Simulation summary

rubidium lead trichloride (RbPbCl3) (space group #127) | r²SCAN+rVV10 | D_calc 4.63 g cm⁻³ | decomposition energy (negative if stable) 76 meV per atom | cohesion energy 3.32 eV per atom
Cl3Cr2O3Sc (space group #59) | r²SCAN+rVV10 | ΔEf -2.46 eV per atom
rhombohedral Al4C3 (space group R-3m), +1% biaxial strain in the (0001) plane | PBE | atomic volume 11.9 Å³/atom; vs expt.: unstrained Al4C3 (R-3m): volume 11.42 Å³/atom (diffraction)
I2Se2Sn3 (space group #166) | optB86b-vdW | total magnetic moment per atom 0.00 μB per atom
Rb6(TeO3)TeF2 (space group R3m) | r²SCAN | atomic volume 27.7 Å³/atom
AgMo3 (space group #223) | PBEsol | electronic density of states near the Fermi level (within about 0.2 eV) 0.778 states/eV per atom | polycrystalline shear modulus in the Voigt-Reuss-Hill approximation 67.46 GPa | aggregate Young's modulus Y (VRH) 185.4 GPa | single-crystal elastic constant C11 441.1 GPa | single-crystal elastic constant C12 148.8 GPa | single-crystal elastic constant C44 37.82 GPa
LaPtSn (space group #194) | LDA | atomic volume 23.1 Å³/atom; vs expt.: LaPtSn (Pnma): volume 23.63 Å³/atom (diffraction)
CrSeI (space group F-43m) | r²SCAN | electron density-of-states effective mass 0.69 mₑ | lightest principal electron mass 0.57 mₑ | electron effective mass in the heaviest direction 0.57 mₑ | energy separation to the next conduction band at the CBM 0.37 eV | hole DOS mass 8.65 mₑ | hole effective mass in the lightest direction 3.61 mₑ
MnCo3NiAl3 (space group R-3m) | PBE | D_calc 6.56 g cm⁻³ | decomposition energy (negative if stable) 13 meV per atom | cohesion energy 4.73 eV per atom | total density of states (TDOS) at EF 0.45 per eV per atom
carborundum (SiC) (space group #156), at 7.5 GPa | PBEsol | computed energy gap 1.61 eV; vs expt.: SiC (6H) at ambient pressure: band gap 3.03 eV (indirect; same value listed for 0 K and room temperature)
orthorhombic barium diiodide | HSE06 | computed lowest direct bandgap 4.19 eV
zinc(II) oxide (ZnO), +1.6% biaxial strain in the (0001) plane | WC | hole effective mass mh* harmonically averaged over directions 0.451 mₑ | strain energy per atom 3.455 meV per atom | avg. in-plane stress (+ = tension) 2.879 GPa; vs expt.: unstrained ZnO (P63mc): hole mass 0.59 m_e (overall value)
Al5As6Ga3Sb2 (space group #8) | r²SCAN | electron effective mass 0.11 mₑ
Al2AsSb (space group #115), -0.75% biaxial strain in the (001) plane | PBE | computed energy gap 0.83 eV
AlO3Sc (space group #221) | r²SCAN | electron effective mass 0.65 mₑ
LiCrO2 (space group Cmc21) | r²SCAN | computed energy gap 2.98 eV